Simulation summary

With DFT-PBEsol, we obtain for HfRuSi (Pnma) a volume of 15.5 Å³/atom.
With DFT-r2SCAN, we obtain for Zr3AlO (Cmcm) a volume of 17.2 Å³/atom.
With DFT-r2SCAN, we obtain for V2RuIr5 (Pbam) a volume of 13.8 Å³/atom.
With r²SCAN+rVV10, we obtain for Rb2HgNpCl6 (R-3) a volume of 33.5 Å³/atom.
With DFT-r2SCAN, we obtain for KZn(HPO4)(H2PO4)·H2O (P-1) a volume of 11.2 Å³/atom. When it is measured, the volume is 11.41 Å³/atom (298 K, diffraction).
With DFT-r2SCAN, we obtain for FeRh2Cd (P4/mmm) a volume of 14.8 Å³/atom.
Calculations on ZnHg3STe3 (R3m) with DFT-PBEsol yield a volume of 30.6 Å³/atom.
Calculations on CuCoCl3 (C2/m) with r²SCAN+U+rVV10 yield a volume of 22.7 Å³/atom.
With PET-OMat-S+D3(BJ) (machine-learned potential), we obtain for SiSSe (C2/m) a volume of 25.5 Å³/atom.
With r²SCAN+rVV10, we obtain for BaIn2Sb2 (P63/mmc) a volume of 35.3 Å³/atom.
Calculations on Ba4MgAg3 (Pmm2) with DFT-r2SCAN yield a volume of 38.5 Å³/atom.
With DFT-PBEsol, we obtain for Ga3AlN3As (R3m) a volume of 13.6 Å³/atom.
With DFT-r2SCAN, we obtain for GeS2 (Fd-3m) a volume of 19.6 Å³/atom. Measurements on GeS2 (I-42d) find a volume of 22.88 Å³/atom (diffraction).
Calculations on Ba2TiS4 (P21/m) with r²SCAN+rVV10 yield a volume of 27.8 Å³/atom. In experiments on Ba2TiS4 (Pnma), the volume is 27.27 Å³/atom (diffraction).
Calculations on Sb2TeBr (R-3m) with r²SCAN+rVV10 yield a volume of 33.8 Å³/atom.
Calculations on Ti2VSi2 (P4/mbm) with BEEF-vdW yield a volume of 14.5 Å³/atom.